Simulation summary

Calculations on CuAlC4N4 (P-43m) with v2-sregTM yield a CBM effective mass of 2.69 m_e.

Calculations on NiPd4Hg3 (P4/mmm) with r2SCAN yield a mass per unit volume of 13.76 g/cc, a cohesive energy (E_coh) of 2.96 eV atom⁻¹ and a density of states at the Fermi level of 0.312 per eV per atom.

Calculations on mobile electrons in ordered Hg0.75Cd0.25Se (Pmn21) with HSE06 + SOC yield a maximum S²σ/τ at 300 K of 0.62 ×10¹⁰ W/(m K² s), a maximum S²σ/τ at 600 K of 1.8 ×10¹⁰ W/(m K² s) and a maximum S²σ/τ at 900 K of 3.7 ×10¹⁰ W/(m K² s).

Calculations on YRhIr (Imma) with r2SCAN yield a modulus of rigidity (G) of 79.3 GPa, an elastic modulus of 209 GPa, a Poisson coefficient of 0.32, a mass per unit volume of 12 g/cc, a bulk modulus (K) of 190 GPa and a universal anisotropy factor AU of 0.26.

Calculations on strontium titanate (110) covered by aluminum fluoride (10-14) with r2SCAN+rVV10 yield a work per unit area to separate the interface into two free surfaces of 1.76 J/m2, a shortest interatomic distance across the interface of 1.81 Å and an interface dipole potential of 3.88 eV.

With r2SCAN, we obtain for Mg4VN4 (P-1) a net magnetization of 0.00 μ_B/atom.

Calculations on the (01-15) surface of AgAlSe2 (R-3m) (ending in half a plane of Ag over Se, from the bulk band edges) with r2SCAN yield an E_vac − E_VBM of 5.91 eV.

With r2SCAN+rVV10 with HSE06 band edges, we obtain for O on Se's site in zinc-blende MgSe (F-43m) (in the growth that favours it most) a formation energy at the VBM for charge state +1 of 1.28 eV, a formation energy at the VBM for charge state 0 of 1.61 eV and a formation energy at the VBM for charge state -1 of 5.55 eV.

With r2SCAN+U, we obtain for clinopyroxene NaGe2VO6 an average spin moment ms per V site including the moments it induces of 2 Bohr magnetons.

Calculations on tungsten diselenide (0001) on CdZnTe2(100) [zincblende (110)] with r2SCAN+rVV10 with HSE06 band edges yield a valence-band edge of the film above that of the substrate of 0.178 eV and a conduction-band edge of the film above that of the substrate of 0.0643 eV.

With r2SCAN, we obtain for PaU3S4 (R-3m) a site-projected magnetic moment of Pa of 0.65 Bohr magnetons and a site-projected magnetic moment of U of 2.22 Bohr magnetons.

When RuB2 (Pmmn) is measured, the volume is 8.97 Å³/atom (diffraction). With PBEsol, we obtain for orthorhombic RuB2 an atomic volume of 8.8 Å^3/atom.

With r2SCAN, we obtain for NaRh(CO3)2 (R-3) an electron effective mass in the ab plane of 5.0 m_e and an electron effective mass along c of 22 m_e.

With r2SCAN, we obtain for Zn2(SO3)(SO4) (P-1) (at 300 K) a κph ∥ a of 1.3 W/m·K, a lattice thermal conductivity along the b axis of 1.7 W/m·K and a lattice part of the thermal conductivity along c of 2.0 W/m·K.

With r2SCAN+U+rVV10, we obtain for MnH2Cl6 (C2/c) a site-projected magnetic moment of Mn of 3.03 Bohr magnetons.

Calculations on GdFe3(BO3)4 (R32) with r2SCAN+U and HSE06 yield a low-frequency dielectric constant of 16.0.

Calculations on C4H4N8 (P21/c) with r2SCAN yield an E_f of 0.15 eV atom⁻¹.

Calculations on LaRuIrP2 (I-4m2) with vdW-DF-cx yield a calculated energy band gap of 0.00 eV.

With r2SCAN+U, we obtain for NiPO4 (P21/c) an effective mass of holes at 8° to the bc-plane normal of 4.8 m_e, a hole effective mass along the b axis of 7.4 m_e and an effective mass of holes at 8° to the c-axis of 16 m_e.

With r2SCAN+rVV10, we obtain for C12H20Cl2CuN4O12 (P-1) an energy above the convex hull of 672 meV per atom, a cohesive energy (E_coh) of 4.05 eV atom⁻¹ and a mass per unit volume of 1.91 g/cc.

Calculations on the (110) surface of Mg2AsN3 (Cmc21) (ending in N over MgAsN, from the bulk band edges) with r2SCAN yield an E_vac − E_VBM of 5.86 eV.

With r2SCAN+U, we obtain for Cu3Mo2O10 (P21/c) a calculated smallest direct band-gap energy Eg,dir of 0.36 eV.

Calculations on SrMgPdSn2 (I-4m2) with r2SCAN yield a calculated band gap in the presence of spin-orbit coupling of 0.00 eV.

With r2SCAN, we obtain for Na14Mg2S9 (P-3) a first-neighbor distance r(Mg–S) of 2.48 Å and a first-neighbor distance r(Na–S) of 2.76 Å.